ThCr2Si2-type BaRh2As2 (I4/mmm): theory against experiment

### Lattice constant a
| source | value | notes |
|---|---|---|
| DFT-r2SCAN | 4.053 Å | calculated |
| DFT-PBEsol | 4.026 Å | calculated |
| experiment | 4.053 Å | tetragonal ThCr2Si2 type, single crystal X-ray diffraction |
| experiment | 4.056 Å | tetragonal ThCr2Si2 type, 293 K, single crystal X-ray diffraction |

### Lattice constant c
| source | value | notes |
|---|---|---|
| DFT-r2SCAN | 13.03 Å | calculated |
| DFT-PBEsol | 12.82 Å | calculated |
| experiment | 12.77 Å | tetragonal ThCr2Si2 type, single crystal X-ray diffraction |

### Heat capacity at 300 K
| source | value | notes |
|---|---|---|
| DFT-r2SCAN | 124 J/(K mol BaRh2As2) | calculated |
| experiment | 120 J/(mol K) | heat capacity, tetragonal ThCr2Si2 type, 300 K, heat capacity |